Computed values

Experiment gives CrI3 (R-3) an optical gap of 1.51 eV (film, 2 layers, 10 K, transmission absorption spectroscopy) and an optical gap of 1.5 eV (film, 1 layer, differential reflectance).
Task: estimate the HSE06 hybrid DFT result for CrI3 in R-3, No. 148.
Answer: calculated smallest valence-to-conduction band separation at the same k-point 1.95 eV and bandgap calculated with spin–orbit coupling (SOC) 1.44 eV

Q: What does r2SCAN meta-GGA give for MgPd2Sb in Fm-3m?
A: The plasma frequency is 5.85 eV, the rms electron group velocity at E_F is 8.66 ×10⁵ m/s and the product of resistivity and mean free path is 12.4 ×10⁻¹⁶ Ω m².

Q: What does r2SCAN meta-GGA give for a CdAlSbS(1 2 0) slab in Pna21, No. 33?
A: The γ_surf is 0.45 J/m^2.

Task: estimate the r2SCAN+rVV10 result for Ba2LaInS5 in Cmc21 (remark: without LO-TO splitting).
Answer: highest phonon wavenumber at q = 0 (without LO–TO splitting) 350 cm-1

Task: estimate the HSE06 + spin-orbit coupling result for Al0.625Ga0.375P/GaP0.9375Sb0.0625 on Al0.625Ga0.375P(110).
Answer: conduction band offset (GaP0.9375Sb0.0625 relative to Al0.625Ga0.375P) 0.305 eV, valence band offset (Al0.625Ga0.375P relative to GaP0.9375Sb0.0625) -0.622 eV, calculated band gap E_g of Al0.625Ga0.375P 2.237 eV and calculated band gap E_g of GaP0.9375Sb0.0625 1.920 eV

Task: estimate the r2SCAN+rVV10 result for C14H12Cl2N2O in P-1, No. 2.
Answer: VB1–VB2 splitting 0.15 eV

Q: What does HSE06 hybrid DFT give for Li migration by the interstitial mechanism in TiO2 in I41/amd (anatase, charge +1)?
A: The migration barrier for 3D diffusion is 0.58 eV.

Task: estimate the r2SCAN+rVV10 with HSE06 band edges result for Si on Al's site in AgCuAl2Te4 in I-42m.
Answer: charge-state transition level (+1/0) referenced to the VBM 0.90 eV, charge-state transition level (+1/0) under the CBM 0.59 eV, charge-state transition level (0/−1) referenced to the VBM 1.15 eV and charge-state transition level (0/−1) under the CBM 0.34 eV

Task: estimate the r2SCAN+rVV10 with HSE06 band edges result for oxygen-site fluorine in C16H15NO3S2 in P-1, No. 2 (site 2i at 0.31 0.59 0.28, in equilibrium with the phases into which the crystal would decompose).
Answer: defect formation energy E^f for a mid-gap Fermi level 1.68 eV

Task: estimate the r2SCAN with HSE06 band edges result for a missing strontium atom in Sr2YSbO6 in P21/c, No. 14.
Answer: zero-phonon line (ZPL) for electron capture at q = -1 4.29 eV, lattice relaxation energy for electron capture by the -1 charge state 1.28 eV, average phonon energy ⟨ħω⟩ for electron trapping at a defect of charge -1 53 meV, lower-bound estimate of the Huang–Rhys parameter S for electron trapping in charge state -1 24.2, configuration-coordinate crossing-point barrier for electron capture by the -1 charge state 1.78 eV and photoluminescence peak energy for radiative recombination of a conduction-band electron with the defect in charge state -1 3.01 eV

Task: estimate the HSE06 hybrid DFT result for Sc2Pt3Zn in P-3m1, No. 164.
Answer: density of electronic states g(E) within roughly 0.2 eV on either side of the Fermi level 0.473 states/eV per atom

Task: estimate the r2SCAN+rVV10 and r2SCAN result for C12H14N4 in P-1.
Answer: electron Fröhlich coupling constant 0.932, polaronic binding energy of a conduction electron 62 meV, e⁻ polaron eff. mass 1.9 m_e, hole–LO-phonon Fröhlich coupling α_h 1.27, stabilisation energy of the hole polaron 86 meV and effective mass of the hole polaron 3.8 m_e